Simulation summary

Crystal & Space group & Case & measured & Theory & Remark & Result \\
\hline
Mn5SiC & Cmcm & - & Mn5SiC (Cmc21): Sommerfeld coefficient 83.3 mJ/(mol K²) (from 5 to 21 K, from the heat capacity, on a polycrystal), density 6.67 g/cm³ (X-ray density, X-ray diffraction) & r²SCAN & - & E_hull 15 meV atom⁻¹; cohesive energy 4.24 eV/atom; DOS at E_F 0.56 per eV per atom; Sommerfeld constant without mass enhancement 9.31 mJ/(mol K²); crystal density 6.69 g/cm³ \\
Rh3Zn2Ge2 & R-3m & - & - & r²SCAN & - & E_hull 83 meV atom⁻¹; cohesive energy 4.29 eV/atom; DOS at E_F 0.47 per eV per atom; Sommerfeld constant without mass enhancement 7.77 mJ/(mol K²); crystal density 9.41 g/cm³ \\
TiRuAl & Cmcm & - & - & PBEsol+DMFT & - & electronic heat capacity coefficient 4.461 mJ/(mol K²) \\
Mn5Ge2 & Ibam & - & - & r²SCAN & - & vibrational entropy S_vib at T = 50 K 19.6 J/(mol K); vibrational entropy S_vib at T = 100 K 72.8 J/(mol K); vibrational entropy S_vib at T = 200 K 166.6 J/(mol K); vibrational entropy S_vib at T = 298 K 230.3 J/(mol K); vibrational entropy S_vib at T = 600 K 348.6 J/(mol K); vibrational entropy S_vib at T = 1000 K 436.8 J/(mol K) \\
Sc5MgNi4 & P4/mmm & - & - & r²SCAN & - & E_hull 5 meV atom⁻¹; cohesive energy 4.43 eV/atom; DOS at E_F 0.67 per eV per atom; Sommerfeld constant without mass enhancement 15.8 mJ/(mol K²); crystal density 4.66 g/cm³ \\
Tl2AgMnBr6 & C2/m & - & - & r²SCAN+U+rVV10 & - & E_hull 33 meV atom⁻¹; DOS at E_F 0.13 per eV per atom; Sommerfeld constant without mass enhancement 3.1 mJ/(mol K²); crystal density 6.03 g/cm³; formation energy with SOC -0.813 eV/atom \\
Sr2AgIn6 & C2/m & - & - & r²SCAN & - & E_hull 65 meV atom⁻¹; cohesive energy 2.70 eV/atom; DOS at E_F 0.34 per eV per atom; Sommerfeld constant without mass enhancement 7.11 mJ/(mol K²); crystal density 6.53 g/cm³ \\
MnIr3 & P4/mmm & - & - & PBEsol+DMFT & not the ground state & electronic heat capacity coefficient 23.804 mJ/(mol K²) \\
SrFeF5 & C2/c & - & - & r²SCAN+U & - & vibrational entropy S_vib at T = 50 K 20.3 J/(mol K); vibrational entropy S_vib at T = 100 K 61.6 J/(mol K); vibrational entropy S_vib at T = 200 K 135.8 J/(mol K); vibrational entropy S_vib at T = 298 K 191.8 J/(mol K); vibrational entropy S_vib at T = 600 K 304.5 J/(mol K); vibrational entropy S_vib at T = 1000 K 391.3 J/(mol K) \\
ScNb2Co9 & R-3m & - & - & r²SCAN & - & E_hull 37 meV atom⁻¹; cohesive energy 5.03 eV/atom; DOS at E_F 1.02 per eV per atom; Sommerfeld constant without mass enhancement 29.0 mJ/(mol K²); crystal density 8.19 g/cm³ \\
BaZn4 & I4/mmm & - & - & r²SCAN & - & E_hull 60 meV atom⁻¹; cohesive energy 1.78 eV/atom; DOS at E_F 0.59 per eV per atom; Sommerfeld constant without mass enhancement 6.90 mJ/(mol K²); crystal density 6.02 g/cm³ \\
a-Si64N36 (ρ = 2.550 g/cm³) & - & - & - & r²SCAN+rVV10 & a learned potential made the glass & vibrational entropy at 300 K 1.70 k_B per atom; zero-point energy per atom 88.4 meV atom⁻¹ \\
CrSbS3 & Pnma & - & - & r²SCAN+rVV10 & - & constant-volume heat capacity at 50 K 25.0 J/(mol K); constant-volume heat capacity at 100 K 60.5 J/(mol K); constant-volume heat capacity at 200 K 99.5 J/(mol K); constant-volume heat capacity at 298 K 112.0 J/(mol K); constant-volume heat capacity at 600 K 121.5 J/(mol K); constant-volume heat capacity at 1000 K 123.5 J/(mol K) \\
NiRhAl4 & P4/mmm & - & - & PBEsol+DMFT & - & electronic heat capacity coefficient 6.246 mJ/(mol K²) \\
CaMg2SbAs & P3m1 & - & - & r²SCAN+rVV10 & - & constant-volume heat capacity at 50 K 34.0 J/(mol K); constant-volume heat capacity at 100 K 76.5 J/(mol K); constant-volume heat capacity at 200 K 108.0 J/(mol K); constant-volume heat capacity at 298 K 116.5 J/(mol K); constant-volume heat capacity at 600 K 122.5 J/(mol K); constant-volume heat capacity at 1000 K 124.0 J/(mol K) \\
La6SbAs3Te2 & C2/m & - & - & r²SCAN+rVV10 & - & E_hull 4 meV atom⁻¹; cohesive energy 5.37 eV/atom; DOS at E_F 0.37 per eV per atom; Sommerfeld constant without mass enhancement 10.6 mJ/(mol K²); crystal density 6.28 g/cm³; formation energy with SOC -1.837 eV/atom \\
Sc2AgAu & P4/mmm & - & - & r²SCAN & - & E_hull 23 meV atom⁻¹; cohesive energy 4.16 eV/atom; DOS at E_F 0.65 per eV per atom; Sommerfeld constant without mass enhancement 6.12 mJ/(mol K²); crystal density 8.35 g/cm³; formation energy with SOC -0.590 eV/atom \\
La12Co6Sn & Im-3 & - & - & r²SCAN & - & E_hull 59 meV atom⁻¹; cohesive energy 4.26 eV/atom; DOS at E_F 0.63 per eV per atom; Sommerfeld constant without mass enhancement 28.3 mJ/(mol K²); crystal density 6.70 g/cm³; formation energy with SOC -0.116 eV/atom \\
TiRu7 & Fm-3m & - & - & PBEsol+DMFT & - & electronic heat capacity coefficient 24.272 mJ/(mol K²) \\
Ni5Cu2Al & Pbam & - & - & r²SCAN & - & E_hull 75 meV atom⁻¹; cohesive energy 4.47 eV/atom; DOS at E_F 0.67 per eV per atom; Sommerfeld constant without mass enhancement 12.64 mJ/(mol K²); crystal density 8.50 g/cm³ \\
Li2GeO3 & Cmc21 & - & - & r²SCAN & - & vibrational entropy S_vib at T = 50 K 3.6 J/(mol K); vibrational entropy S_vib at T = 100 K 17.4 J/(mol K); vibrational entropy S_vib at T = 200 K 55.8 J/(mol K); vibrational entropy S_vib at T = 298 K 93.0 J/(mol K); vibrational entropy S_vib at T = 600 K 178.2 J/(mol K); vibrational entropy S_vib at T = 1000 K 250.2 J/(mol K) \\
PdAl2 & Fm-3m & - & - & GGA-PBEsol & - & lowest optical phonon frequency at Γ (imaginary shown as negative) 242.8 cm⁻¹; mean linear expansion coefficient α at room temperature 9.603 ppm/K; Grüneisen constant γ at room temperature 1.537; constant-pressure heat capacity at room temperature 69.96 J/(mol K); S_298.15 85.95 J/(mol K) \\
Cr4Cu2CN & Pmm2 & +0.75% uniaxial strain along [001] & - & PBEsol+DMFT & doubtful: differences from other cells or methods may come from unequal k-meshes, smearings or other settings & electronic heat capacity coefficient 25.352 mJ/(mol K²) \\
MnAu2Zn3 & Cmmm & - & - & r²SCAN & - & E_hull 25 meV atom⁻¹; cohesive energy 2.63 eV/atom; DOS at E_F 0.28 per eV per atom; Sommerfeld constant without mass enhancement 4.02 mJ/(mol K²); crystal density 11.75 g/cm³; formation energy with SOC -0.223 eV/atom \\